Formula  Symmetry  System  Theory  Remark  Result  measured
Ca2 O4 Pd1  Pbam  T = 600 K  r2SCAN meta-GGA  -  lattice thermal conductivity within one 100 nm grain (a) 3.3 W/(m K); lattice thermal conductivity within one 100 nm grain (b) 3.4 W/(m K); lattice thermal conductivity within one 100 nm grain (c) 9.3 W/(m K)  -
Co4 Sc1 Sn6  I-42m  -  r2SCAN + SOC  -  spin magnetisation 0.08 T  -
β-Si3N4  -  Mg-Mg pair (MgSi–MgSi)  r2SCAN meta-GGA  the host may rearrange around Mg_Si–Mg_Si(0); the host may rearrange around Mg_Si–Mg_Si(-1)  transition level above valence band (0/-1) 0.61 eV  -
Ba2 In1 Pd4 Zn3  P-4m2  -  r2SCAN meta-GGA  -  field gradient Vzz (Ba) 1.40 ×10²¹ V/m²; field gradient's asymmetry (Ba) 0.21; quadrupole coupling size (Ba) 8.00 MHz; highest NQR line (Ba) 4.03 MHz; field gradient Vzz (In) -1.46 ×10²¹ V/m²; field gradient's asymmetry (In) 0.00  -
Ni5 Sc4 Sr1  P4/mmm  -  r2SCAN meta-GGA  -  energy of formation -0.3 eV per atom  -
RaS2O7  P-1  -  r2SCAN meta-GGA  -  energy above hull 0.0 meV/atom; cohesive energy 4.66 eV/atom; density 4.21 g/cm³; formation energy with spin-orbit coupling -1.932 eV/atom  -
SnIrS  P21/c  -  r2SCAN meta-GGA  -  rms displacement at 298 K (Sn, a) 0.069 Å; rms displacement at 298 K (Sn, b) 0.066 Å; rms displacement at 298 K (Sn, c) 0.065 Å; rms displacement at 298 K (Ir, a) 0.062 Å; rms displacement at 298 K (Ir, b) 0.058 Å; rms displacement at 298 K (Ir, c) 0.061 Å  -
As1 Sc1 Te1  -  thin (010)-oriented layer, ~8 Å thick, indexed on the ordered crystal's axes, outermost As replaced by Bi  HSEsol  doubtful: this k-mesh is coarse for a metal  work function 4.4 eV  -
Bi2 Ni4 Sb2 Zr3  I-42m  positive charge carriers (holes)  r2SCAN + SOC  The undoped crystal's own electrons and holes change the coefficient by 10 μV/K or more up to 10¹⁸ per cm³ at 600 K and up to 10¹⁹ at 900 K, and the second set's often at heavier doping and lower temperature too. Those values, of which some even have their sign reversed, hang on the gap, and on giving electrons and holes the same relaxation time. HSE06 gives these bands a gap of 0.59 eV  Seebeck coefficient at 900 K (doping 1e+18 per cm³) -52 μV/K; Seebeck coefficient at 900 K (doping 1e+19 per cm³) 182 μV/K; Seebeck coefficient at 900 K (doping 1e+20 per cm³) 272 μV/K; Seebeck coefficient at 900 K (doping 1e+21 per cm³) 118 μV/K  -
Al1 Sn1 Zn1  P4/nmm  -  r2SCAN meta-GGA  -  bulk modulus 66 GPa  -
CeO2(111)/Gd3BiO3(20-1) stack  -  -  r2SCAN+rVV10  -  work of separation 1.77 J/m²; shortest distance across 2.19 Å; interface dipole -0.273 eV  -
chalcopyrite ZnSnN2  I-42d  +1% biaxial strain in the (001) plane, other dimensions held  HSE06 hybrid DFT  -  lowest optical phonon at the zone centre (negative if imaginary) 147.4 cm⁻¹  -
Au2 Cu1 F12  C2/c  -  r2SCAN+U  -  energy of formation -1.2 eV per atom  -
O7 P2 Sb1  P2_1  -  r2SCAN meta-GGA  -  calculated band gap 0.4 eV  -
Ca4Ta3NbN8  P63/mmc  -  r2SCAN meta-GGA  -  energy of formation -1.4 eV per atom  -
Ca1 Cr1 O5 Si1  C2/c  -  r2SCAN+U  -  elastic constant (C11) 235 GPa; elastic constant (C12) 80.3 GPa; elastic constant (C13) 68.4 GPa; elastic constant (C22) 331 GPa; elastic constant (C23) 83.8 GPa; elastic constant (C33) 291 GPa  -
Bi1 Fe1 Mg2 O6  R3  -  r2SCAN+U  -  largest spin moment within a sphere 3.97 μB  -
Be1 K2 O2  P2_1/c  N atom occupying an O lattice site (NO) (next to 1 Be), 1 in every 16 substituted  DD-RSH-CAM  -  calculated gap between filled and empty levels 5.521 eV; net spin moment of the cell 1 μB; largest spin moment on one atom 0.573 μB  -
H4 Li3 Rh1  Cmcm  -  r2SCAN meta-GGA  -  elastic constant (C44) 19.2 GPa; elastic constant (C55) 22.6 GPa; elastic constant (C66) 30.8 GPa  -
Li2B24C  P-4n2  -  r2SCAN meta-GGA  -  plasma frequency 2.45 eV; rms Fermi velocity 3.07 ×10⁵ m/s; resistivity times mean free path 28.8 ×10⁻¹⁶ Ω m²; lowest plasma frequency 1.69 eV; highest plasma frequency 3.52 eV; resistivity times mean free path along best axis 15.7 ×10⁻¹⁶ Ω m²  -
O3 S1 Sr1  Pnma  -  HSE06 hybrid DFT  -  calculated band gap 6.2 eV  -
In5 Pd1 Ti4  P4/mmm  -  r2SCAN meta-GGA  -  bulk modulus 97 GPa  -
Pt1 Rh1 Ti1 Zn1  F-43m  -  r2SCAN meta-GGA  -  states at the Fermi level per eV per atom of its element (Ti 3d) 0.94; states at the Fermi level per eV per atom of its element (Rh 4d) 1.12; states at the Fermi level per eV per atom of its element (Pt 5d) 0.45; states at the Fermi level per eV per atom of its element (Zn 3d) 0.008  -
Bi1 O4 Ta1  Pnna  single point on the r2SCAN geometry  r2SCAN with independent particles and HSE06's gap, where absorption reaches 1 per μm  -  calculated optical gap 4.77 eV  Bi1 O4 Ta1 (P-1): band gap = 2.77 eV (powder, UV-visible diffuse reflectance)
Sr2AlZrS5  Cmc21  -  r2SCAN meta-GGA  -  density 3.66 g/cm³  -
Ga1 Mg1 Zn3  P2_1/m  -  r2SCAN meta-GGA  -  elastic constant (C46) -23.1 GPa  -
CsBrO3  R3m  -  r2SCAN meta-GGA  signs depend on the cell's orientation  ions' part of the Pockels coefficient (r33) -0.79 pm/V; ions' part of the Pockels coefficient (r51) 1.05 pm/V; ions' part of the Pockels coefficient (r13) 0.92 pm/V; ions' part of the Pockels coefficient (r22) -0.54 pm/V  -
O2 Te1  Fdd2  -  PET-OMat-S (machine-learned potential)  doubtful: it relaxed to a cell whose proportions differ from the given one's by over 8%  volume 17 Å³ per atom  O2 Te1 (P41212): volume = 14.70 Å³/atom (diffraction)
CmSeBr  P2_1/c  -  r2SCAN+rVV10  -  energy above hull 16 meV/atom; cohesive energy 4.82 eV/atom; density 7.65 g/cm³; net moment 0.00 μB per formula unit; formation energy with spin-orbit coupling -2.020 eV/atom  -
Ca1 Fe2 N1 P1  Cmcm  T = 600 K  r2SCAN meta-GGA  metallic, and in good metals electrons carry most of the heat; the lattice part leaves out scattering by electrons, so may be too high  lattice thermal conductivity (a) 6.8 W/(m K); lattice thermal conductivity (b) 8.0 W/(m K); lattice thermal conductivity (c) 7.7 W/(m K)  -
Cu4 Fe1 Pd4  I4/mmm  -  r2SCAN + SOC  -  magnetic anisotropy constant 0.23 MJ/m³; magnetic anisotropy energy 0.17 meV per magnetic atom; magnetic anisotropy field 1.4 T; magnetic hardness parameter 1.30; bound on the energy product 34 kJ/m³; spin magnetisation 0.41 T  -
B3 Ca5 F1 O9  Cm  O-site vacancy (VO), Wyckoff position 4b at (0.43, 0.23, 0.24)  r2SCAN with HSE06 band edges  further charges may be stable  zero phonon line (electron capture at charge +2) 3.10 eV; relaxation energy (electron capture at charge +2) 2.12 eV; emission peak if radiative (electron capture at charge +2) 0.98 eV; emission width at 300 K (electron capture at charge +2) 0.86 eV  -